1. B1 rubidium chloride: PBE (remark: without LO-TO splitting) highest zone-center phonon frequency 102 cm-1; vs experiment: RbCl (Fm-3m): highest zone-centre phonon 118 cm⁻¹ (film, far-infrared transmission)
2. yttrium fluoride (YF3) (space group Cmcm): HSE06 calculated least direct gap 9.96 eV, density 5.02 g/cm³, energy above competing phases 29 meV/atom; vs experiment: YF3 (orthorhombic, Pnma): density 5 g/cm³
3. CuAlGe2As4 (space group I-4): r2SCAN calculated least direct gap 0.51 eV
4. sodium vanadium molybdenum chloride (NaVMoCl6) (space group P312): PBE largest atomic moment 2.11 μB, magnetisation 0.00 T
5. LiSi5BO12 (space group C2221): r2SCAN formation energy -2.86 eV/atom
6. Al-doped Si (3×10¹⁶ cm⁻³) under a strain of −0.25%: VASP (r²SCAN) (remark: the next with an even envelope) splitting to the next level 11.2 meV
7. radium barium tin oxide (RaBaSn2O6) (space group P4/mmm): r²SCAN, averaged at 300 K mean hole mass 2.05 mₑ
8. Rb4BrF3 (space group Pm-3m): PBE volume 30.4 Å³/atom
9. titanium iridium silicide (Ti2IrSi2) (space group C2/m): r2SCAN formation energy -0.87 eV/atom
10. fluorite-type barium chloride, at a pressure of 6 GPa: PET-MAD-S 1.6 (machine-learned potential) mean lattice thermal conductivity at 300 K 8.419 W/(m K), mean lattice thermal conductivity at 300 K with a single isotope of each element 8.595 W/(m K)
11. lithium strontium palladium hydride (LiSr2PdH5) (space group Pmmm): HSE06 calculated band gap 0.00 eV
12. strontium bismuth oxide (SrBi2O6) (space group P-31m), constrained to the SrSb2O6 lattice: PET-OMat-S (machine-learned potential) lowest optical phonon at the zone centre (negative if imaginary) 69.28 cm⁻¹
13. palladium diantimonide (PdSb2) (space group Pa-3): PET-OMAD-S (machine-learned potential) shear modulus (Hill average) 34.15 GPa, Young's modulus (Hill average) 91.48 GPa, elastic constant C11 149.3 GPa, elastic constant C12 67.66 GPa, elastic constant C44 30.30 GPa, Poisson's ratio (Hill average) 0.339
14. B4AsN3 (space group P-43m): r2SCAN hole mass (harmonic mean over directions) 0.379 m_e, energy of mixing from BN and BAs in the F-43m structure 709.1 meV/atom
15. dysprosium iridium aluminum silicide (Dy3IrAl3Si2) (space group P-62m): PBE density 7.77 g/cm³, energy above competing phases -35 meV/atom, states at Fermi level 0.25 per eV per atom
16. boron phosphide (BP) (space group P63/mmc), two-dimensional crystal, 5-layer-thick film: rev-vdW-DF2 cleavage energy 0.43 J/m2